| Compound | Symmetry | Case | Functional | V/N [Å³/atom] | observed |
|---|---|---|---|---|---|
| cubic ordered Mg$_{0.5}$Cd$_{0.5}$Ag | Fm-3m | - | LDA | 17.0 | volume 18.29 Å³/atom (diffraction) |
| orthorhombic Cd$_2$K | Imma | - | r²SCAN | 31.1 | - |
| TaSbNb2C2S2 | Pmn21 | 2 + 2 superlattice | SevenNet-0 (machine-learned potential) | 15.0 | - |
| orthorhombic lutetium oxyfluoride (LuOF) | Imma | - | r²SCAN | 16.5 | - |
| fluorite-type lanthanum dihydride | - | at 5 GPa | PBEsol | 13.7 | LaH2 (Fm-3m) at ambient pressure: volume 15.09 Å³/atom (diffraction) |
| titanium mononitride (TiN) | - | - | PBE | 9.6 | volume 9.51 Å³/atom (diffraction) |
| monoclinic B$_2$O$_7$Si$_2$ | Cm | - | r²SCAN | 16.8 | - |
| sudburyite (palladium antimonide) | - | - | MACE-MPA-0 (machine-learned potential) | 21.1 | volume 20.10 Å³/atom (diffraction) |
| Zn2SeTe | P-4m2 | -3.6% biaxial strain in the (001) plane | r2SCAN+D4 | 24.5 | - |
| KTi3TaO9 | Pmn21 | - | r²SCAN | 12.9 | - |
| tetragonal ruthenium(IV) oxide (RuO$_2$) | P4$_2$/mnm | -3% biaxial strain in the (001) plane | r²SCAN | 10.0 | unstrained RuO2 (P42/mnm): volume 10.45 Å³/atom (diffraction) |
| hexagonal CdCsSb | P6$_3$/mmc | - | HSEsol | 39.2 | - |
| monoclinic Ca$_3$O$_{12}$PbTi$_4$ | Pm | - | r2SCAN+rVV10 | 11.4 | - |
| orthorhombic BeF$_5$Lu | I2$_1$2$_1$2$_1$ | - | r²SCAN | 13.0 | - |
| Ti2Os3Si | P-3m1 | - | r²SCAN | 13.9 | - |
| infinite-layer CaCuO$_2$ | - | - | LDA | 11.2 | - |